DFT results

At the r²SCAN level, the (10-10) surface plane of Sr9Sn3N2 [P-3m1, #164] shows a work function of 2.98 eV.

At the r²SCAN level, Co5PtAl6 [Cmmm, #65] shows a states at the Fermi level per eV per atom of its element (Co 3d) of 0.28, a states at the Fermi level per eV per atom of its element (Pt 5d) of 0.096 and a states at the Fermi level per eV per atom of its element (Al 3p) of 0.11.

At the r²SCAN level, Ba2RhPdGe [P4/nmm, #129] shows a mean Bader basin volume (Ba) of 30.6 Å³, a mean Bader basin volume (Rh) of 20.3 Å³, a mean Bader basin volume (Pd) of 38.8 Å³ and a mean Bader basin volume (Ge) of 26.4 Å³.

At the r²SCAN level, CaTi4(AsO4)6 [R-3, #148] shows a rms displacement along one axis at 298 K (Ca) of 0.130 Å, a rms displacement along one axis at 298 K (Ti) of 0.075 Å, a rms displacement along one axis at 298 K (As) of 0.075 Å and a rms displacement along one axis at 298 K (O) of 0.112 Å.

According to HSE06 + SOC, the Al0.5625Ga0.4375Sb–In0.1875Ga0.8125Sb heterointerface, pseudomorphic on GaSb(001) has an electron barrier from the first layer into the second of -0.493 eV, a hole barrier from the first layer into the second of -0.314 eV, a computed first layer's gap of 1.232 eV and a computed second layer's gap of 0.425 eV.

At the PET-MAD-S 1.6 (machine-learned potential) level, BaN2 (barium pernitride) [C2/c, #15] shows a volume of 18.2 Å³/atom. In the lab, it shows a volume of 18.39 Å³/atom (295 K, diffraction).

At the TPSS level, ZnTa2O6 (zinc tantalate) [P42/mnm, #136] (remark: doubtful: it includes the strain energy of another functional's geometry) shows a formation energy of -2.52 eV/atom.

At the r2SCAN+U level, Cs2KNpCl6 [R-3m] shows a band centre from the valence band top (filled shells, Np 5f) of -0.31 eV, an electrons per atom (filled shells, Cl 3p) of 5.6 and a band centre from the valence band top (filled shells, Cl 3p) of -3.26 eV.

At the rev-vdW-DF2 level, a freestanding sheet of ordered Zr0.5Ti0.5Se2 [C2/m, #12] (layer count 2) shows a cleavage energy of 0.38 J/m2.

According to r²SCAN, Na2AgYF6 [P21/c] has an energy above hull of 87 meV/atom, a cohesive energy of 4.58 eV/atom and a density of 3.93 g/cm³.

According to r2SCAN+rVV10, Cs2TcP2 [Ibam] has a states at the Fermi level of 0.59 per eV per atom.

According to r2SCAN+U, Sr2ScWO6 [P-1, #2] has a mean electron effective mass of 0.85 m_e.

At the r2SCAN+rVV10 level, a LaSeF(10-10)/MoO3(100) junction shows a work of separation of 0.367 J/m², a shortest distance across of 2.49 Å and an interface dipole of -1.20 eV.

At the GGA-PBEsol level, ZnAgAsO4 [Cmcm] (remark: doubtful) shows a mean electronic relative permittivity of 4.807 and a long-wavelength refractive index (mean over directions) of 2.192.

According to r2SCAN+rVV10, V3Se5 [P63/mmc, #194] has a volume of 20.1 Å³/atom.

According to r2SCAN+U, MnNbO4 [I-4m2, #119] has an interband ε2 (3 eV) of 2.8 and an interband ε2 (5 eV) of 5.6.

At the r²SCAN level, Pt9AgGa2 [P4/mmm, #123] shows an absorption of a small sphere in water (400 to 700 nm) of 13 μm²/μm³ and an absorption of a small sphere in water (700 to 1350 nm) of 4.1 μm²/μm³.

According to r²SCAN, RuRh4Ga5 [P4/mmm, #123] has an elastic constant (C11) of 334 GPa, an elastic constant (C12) of 157 GPa, an elastic constant (C13) of 149 GPa, an elastic constant (C33) of 345 GPa, an elastic constant (C44) of 86.6 GPa and an elastic constant (C66) of 90.4 GPa.

According to r2SCAN with HSE06 band edges, Ti vacancy in MgTi2O2(PO4)2 [P21/c] (in the growth that favours it most) has a formation energy with Fermi level at valence band top (charge +4) of 3.18 eV, a formation energy with Fermi level at valence band top (charge +3) of 2.88 eV, a formation energy with Fermi level at valence band top (charge +1) of 4.88 eV, a formation energy with Fermi level at valence band top (charge -1) of 9.10 eV, a formation energy with Fermi level at valence band top (charge -2) of 11.62 eV and a formation energy with Fermi level at valence band top (charge -3) of 14.84 eV.

At the r²SCAN level, BaCd2F6 [P-31m] shows a computed least direct gap of 5.04 eV.

At the r²SCAN level, the Mg_C–Be_C pair in diamond (carbon) shows a binding energy (positive if they attract) (Be_C(0) + Mg_C(+1) → Be_C–Mg_C(+1)) of 5.42 eV, a binding energy (positive if they attract) (Be_C(-1) + Mg_C(+1) → Be_C–Mg_C(0)) of 6.05 eV, a binding energy (positive if they attract) (Be_C(-1) + Mg_C(0) → Be_C–Mg_C(-1)) of 5.11 eV and a binding energy (positive if they attract) (Be_C(-1) + Mg_C(-1) → Be_C–Mg_C(-2)) of 4.06 eV.

At the r²SCAN level, the 193Ir Mössbauer spectrum of Zr2IrGa2 [P4/mbm] shows an isomer shift against Ir metal (Ir) of -0.08 mm/s.

According to HSE, Cs4AuCuAs2 [C2/m, #12] (-1.5% uniaxial strain parallel to [100]) has a computed band gap of 1.61 eV.

At the r²SCAN level, Y2CuGa3 [P3m1, #156] shows a wavelength (dip in reflectance) of 400 nm and a reflectance (dip in reflectance) of 45 %.